Computed values

PET-OMat-S (machine-learned potential) run on hexagonal LiI finished: cell volume per atom = 33 Å³ per atom; vs experiment: LiI (Fm-3m): volume 27.00 Å³/atom (diffraction)